Calculations on AgCuAl (P21/m) with EAM (force field) (remark: without LO-TO splitting) yield a highest Γ-point phonon frequency of 263 1/cm.
Calculations on C24H20O4 (P2_1/c) (2 GPa) with r2SCAN+D3(BJ) (remark: without LO-TO splitting) yield a highest Γ-point phonon frequency of 3271 1/cm.
With WC, we obtain for intermetallic Ti2MoRu (Fm-3m) (remark: without LO-TO splitting) a highest Γ-point phonon frequency of 273 1/cm.
Calculations on intermetallic Y2ScZn (P4mm) with GGA-PBEsol (remark: without LO-TO splitting) yield a highest Γ-point phonon frequency of 184 1/cm.
With r2SCAN+rVV10, we obtain for BaHfSe2S (P4/mmm) (remark: has imaginary modes; without LO-TO splitting) a highest Γ-point phonon frequency of 327 1/cm.
Calculations on intermetallic Ta2TiCo9 (R3m) with EAM (force field) (remark: without LO-TO splitting) yield a highest Γ-point phonon frequency of 339 1/cm.
Calculations on intermetallic Ta5Pt (C2/m) (+0.75% equibiaxial strain in (100)) with EAM (force field) (remark: without LO-TO splitting) yield a highest Γ-point phonon frequency of 160 1/cm.
With r2SCAN+rVV10, we obtain for copper gold gallium telluride (CuAuGa2Te4) (I-4) (remark: without LO-TO splitting) a highest Γ-point phonon frequency of 213 1/cm.
With r2SCAN+U, we obtain for bismuth manganese iridium oxide (BiMnIrO6) (P4_2nm) (remark: without LO-TO splitting) a highest Γ-point phonon frequency of 663 1/cm.
With GGA-PBEsol, we obtain for intermetallic Ag3Cu2 (P4/mmm) (remark: without LO-TO splitting) a highest Γ-point phonon frequency of 229 1/cm.
With r2SCAN+U, we obtain for calcium vanadium oxide (Ca2VO3) (P-3m1) (remark: without LO-TO splitting) a highest Γ-point phonon frequency of 518 1/cm.
With GGA-PBEsol, we obtain for Cu2AuIn (P4/mmm) (remark: without LO-TO splitting) a highest Γ-point phonon frequency of 192 1/cm.
Calculations on rubidium calcium tin telluride (Rb2CaSnTe4) (I-42m) with r²SCAN (remark: without LO-TO splitting) yield a highest Γ-point phonon frequency of 200 1/cm.
Calculations on molybdenum vanadium carbide (MoVC2) (P-3m1) with PET-OMat-S (machine-learned potential) (remark: without LO-TO splitting) yield a highest Γ-point phonon frequency of 685 1/cm.
Calculations on Ti5RhCo4 (P4/mmm) with GGA-PBEsol (remark: without LO-TO splitting) yield a highest Γ-point phonon frequency of 296 1/cm.
With r2SCAN+D3(BJ), we obtain for tetradymite-type Bi2Te2Se (sheared by +5.4% between the [11-20] and [1-100] axes) (remark: without LO-TO splitting) a highest Γ-point phonon frequency of 155 1/cm. In experiments on unstrained Bi2Te2Se (R-3m), the highest zone-centre phonon is 157.7 cm⁻¹ (8 K, Raman scattering).
With SevenNet-l3i5 (machine-learned potential), we obtain for lead telluride (PbTe) (P6_3/mmc) (uniaxial [11-20] strain of +0.8%) (remark: without LO-TO splitting) a highest Γ-point phonon frequency of 97 1/cm. Measurements on unstrained PbTe (Fm-3m) find a highest zone-centre phonon of 31.69 cm⁻¹ (300 K, zone-centre TO phonon).
With EAM (force field), we obtain for intermetallic Ti4Co5Cu (P4/mmm) (remark: doubtful: it relaxed to a cell whose proportions differ from the given one's by over 8%; without LO-TO splitting) a highest Γ-point phonon frequency of 282 1/cm.
With r2SCAN+rVV10, we obtain for Sr3GeSe4 (Pmm2) (remark: without LO-TO splitting) a highest Γ-point phonon frequency of 186 1/cm.
Calculations on ordered MgSe0.4Te0.6 (I-4m2) (keeping the Mg5S2Te3 lattice) with GGA-PBEsol (remark: without LO-TO splitting) yield a highest Γ-point phonon frequency of 308 1/cm.
Calculations on magnesium zinc oxide (MgZn2O3) (P-4m2) with r²SCAN (remark: without LO-TO splitting) yield a highest Γ-point phonon frequency of 640 1/cm.
Calculations on potassium lithium oxide (KLiO) (P4/nmm) with DFT-LDA (remark: without LO-TO splitting) yield a highest Γ-point phonon frequency of 562 1/cm.
Calculations on ZnO (R3m) with r²SCAN (remark: without LO-TO splitting) yield a highest Γ-point phonon frequency of 557 1/cm. In experiments on ZnO (P63mc), the highest zone-centre phonon is 551.7 cm⁻¹ (single crystal, 10 K, inelastic neutron scattering).
Calculations on Ba2Cd2O2SeTe (P3m1) with SevenNet-0 (machine-learned potential) (remark: without LO-TO splitting) yield a highest Γ-point phonon frequency of 419 1/cm.